Crystal  Space group  System  Method  Remark  Result  experiment
Ca2AlTiSi2O9F  P1  -  r2SCAN meta-GGA  -  main component Vzz of the EFG tensor at Al 0.64 ×10²¹ V/m²; electric field gradient asymmetry η at the aluminum nucleus 0.54; absolute value of eQV_zz/h at the aluminum nucleus 2.28 MHz; highest pure quadrupole resonance frequency of aluminum 0.650 MHz; main component Vzz of the EFG tensor at Ti 2.53 ×10²¹ V/m²; electric field gradient asymmetry η at the titanium nucleus 0.64  -
ZrCu₂Si₂  I4/mmm  pH: 7  a Pourbaix diagram (r²SCAN, with tabulated energies of ions and oxides)  -  aqueous decomposition free energy ΔG_pbx at 0 V and pH 7 2.33 eV/atom; dissolved plus gaseous atom fraction on an O- and H-free basis (pH = 7, E = 0 V) 20 %; PBR based on oxygen-containing solid products (pH 7, 0 V) 0.9  -
ZnPd2Se3  P-3m1  -  r2SCAN meta-GGA  -  shortest Pd–Se bond length 2.45 angstrom; shortest Zn–Se bond length 2.74 angstrom  -
AgTaS₂  P6₃/mmc  -  HSE06 hybrid DFT  -  theoretical band gap 0.00 eV  -
LuInNb₂O₈  Cm  -  HSE06 hybrid DFT  -  theoretical band gap 5.02 eV  -
C₆H₂₀I₄N₂O₂Pb  P2₁/c  -  r²SCAN+rVV10 shifted to the HSE06 gap  -  theoretical optical absorption onset relative to Eg 0.03 eV; photon energy hν at the 10 per micron onset of direct absorption 3.09 eV; 589 nm absorption coefficient due to k-conserving transitions 0.00 per μm; maximum theoretical PV efficiency for a 0.5-micrometer-thick absorber (direct absorption only) 10.7 %  -
NaAuTe  P6₃/mmc  -  HSE06 hybrid DFT  -  theoretical Eg (with SOC) 0.00 eV  -
B2 ScCo  -  (110) slab, 13.0-Å-thick slab  r2SCAN meta-GGA  -  theoretical band gap 0.00 eV  bulk ScCo (CsCl type, Pm-3m): band gap = 0 eV (a metal, no gap)
Hf₂NiRh₅  Pbam  -  r2SCAN meta-GGA  -  electron occupation of the 5d subshell per hafnium atom 2.9; occupied Hf 5d band center relative to the Fermi level -2.94 eV; electron occupation of the 3d subshell per nickel atom 8.8; occupied Ni 3d band center relative to the Fermi level -1.70 eV; electron occupation of the 4d subshell per rhodium atom 8.2; occupied Rh 4d band center relative to the Fermi level -2.69 eV  -
olivine-type Ca₂SiSe₄  -  -  HSE06 hybrid DFT  -  theoretical direct band gap 3.46 eV; density 3.51 g/cm³; energy relative to the most stable decomposition products 1 meV per atom  -
thortveitite-type In₂Si₂O₇  -  -  HSE06 hybrid DFT  -  theoretical direct band gap 4.79 eV; theoretical Eg (with SOC) 4.72 eV  -
YRu₂RhB  P4/mmm  -  r2SCAN meta-GGA  -  partial DOS of Y 4d states at EF per eV and Y atom 0.31; partial DOS of Ru 4d states at EF per eV and Ru atom 0.76; partial DOS of Rh 4d states at EF per eV and Rh atom 0.40; partial DOS of B 2p states at EF per eV and B atom 0.19  -
SrRh₂B₂N  I4/mmm  -  r2SCAN meta-GGA  -  unscreened Drude ħω_p 4.70 eV; lowest of the three principal unscreened plasma energies 2.27 eV; lowest plasmon excitation energy 14.33 eV; solar absorptance of an opaque sample 47 %; daylight transmittance of a 10 nm film 31 %; hyperbolic window width 0.36 eV  -
Na₂LaPuO₆  P2₁/c  -  r2SCAN meta-GGA  -  conduction-band effective mass 13.00 m0  -
Rb₂BaPa₂S₇  I4/mmm  -  r²SCAN+rVV10  -  VBM-referenced center of mass of the occupied Pa 5f partial DOS -1.40 eV; electron occupation of the 3p subshell per sulfur atom 4.6; VBM-referenced center of mass of the occupied S 3p partial DOS -1.78 eV  -
K2Sr2NiAs2S2  Cmcm  -  r2SCAN meta-GGA  -  volume 29.4 Å³ per atom  -
C₁₄H₂₄Cu₂O₂₂  P1̄  -  HSE06 hybrid DFT  -  maximum absolute local magnetic moment on Cu (atomic-sphere integration) 0.78 μ_B  -
Y₂Pd₃GaAl₄  P4̄m2  -  r2SCAN meta-GGA  -  shear elastic modulus 26.1 GPa; Young's modulus (Y) 72.5 GPa; negative ratio of transverse to axial strain 0.39; density 6.06 g/cm³; bulk modulus 109 GPa; universal anisotropic index 1.1  -
ScRhAu₂  P4/mmm  +1.5% strain applied along the [110] axis  PET-MAD-S 1.6 (machine-learned potential)  -  lowest zone-center optical phonon frequency (negative if imaginary) 91.00 cm⁻¹  -
Th₂InSb  R3̄m  -  r²SCAN+rVV10  -  density 8.98 g/cm³; cohesive energy (E_coh) 5.16 eV/atom; Fermi-level density of states 0.319 per eV per atom  -
AlS  R3̄m  -  r²SCAN+rVV10  -  E above hull 48 meV per atom; cohesive energy (E_coh) 4.41 eV/atom; density 2.24 g/cm³  -
AgHg₂GaTe₄  I4̄2m  (102) slab  r²SCAN+rVV10  -  surface energy 0.34 J/m²  -
In₃CrO₆  R3̄  temp. 600 K  r²SCAN+U  -  median mean free path of heat-carrying phonons 57 nm; median speed of heat-carrying phonons 3.2 km s⁻¹; κ-weighted median phonon relaxation time 15 ps  -
ZnGa₂SiAs₄  I4̄2m  vacancy on the Si sublattice, at the chemical potential limit most favorable to the defect  r²SCAN with HSE06 band edges  -  formation energy with the Fermi level at midgap 2.27 eV  -
rhombohedral Al₂O₃ (0001) covered by cubic SrPd₂ (111)  -  -  r²SCAN+rVV10  this method failed a lab check: work of separation  work of interfacial separation 1.73 J/m²  -
Co₂Ni  Immm  -  r²SCAN + spin-orbit coupling  -  Co orbital moment for magnetization along the c axis 0.084 μ_B; Ni orbital moment for magnetization along the c axis 0.038 μ_B; orbital moment μL of Co for b-axis magnetisation 0.075 μ_B; orbital moment μL of Ni for b-axis magnetisation 0.043 μ_B  -
LiICl4  P21/c  -  r²SCAN+rVV10  -  mdh* 8.9 m0; effective density of states for holes at room temperature 6.6e+20 cm^-3; energy separation ΔE to the next valence band 0.00 eV  -
Mg4SeTe3  I-42m  -  DD-RSH-CAM+SOC  -  theoretical min. direct gap 3.430 eV  -
TaF₄  I4/mmm  -1% equibiaxial strain in (001)  DFT-LDA  without LO-TO splitting  ω_max(Γ) 621 cm⁻¹  -
tetragonal CdSnP₂ (100)/tetragonal MgSiAs₂ (001) heterojunction  -  -  r²SCAN+rVV10 with dielectric-dependent hybrid r²SCAN band edges  not checked against measurements  VBO (CdSnP₂ − MgSiAs₂) 0.08 eV; CBO (CdSnP₂ − MgSiAs₂) -0.61 eV  -
CaLa₂TiO₆  R3̄  constrained to the CaLa₂ZrO₆ lattice  HSE06+BSE  doubtful  EB of the lowest-lying direct exciton 0.893 eV; optical gap (lowest bright exciton) 4.174 eV; threshold energy for strong absorption (10 per micrometer) 4.082 eV; reflectance at 589 nm 14.41 %; refractive index at 589 nm 2.224  -
omega-phase Ti  -  -  DFT-LDA  -  second-order elastic constant C13 67.46 GPa; second-order elastic constant C33 262.9 GPa; second-order elastic constant C44 53.04 GPa; VRH Poisson's ratio 0.295; aggregate compressional wave velocity VP 6.418 km s⁻¹; transverse wave speed cT in a polycrystalline solid 3.461 km s⁻¹  C13 = 60.8 GPa (300 K, measured polycrystal stiffness), C33 = 228.4 GPa (300 K, measured polycrystal stiffness), C44 = 70.5 GPa (300 K, measured polycrystal stiffness); Ti (P63/mmc): longitudinal speed of sound = 6.33 km/s (polycrystal, 293 K), transverse speed of sound = 3.1 km/s (iodide titanium crystal bar); Ti (hcp, P63/mmc): Poisson's ratio = 0.34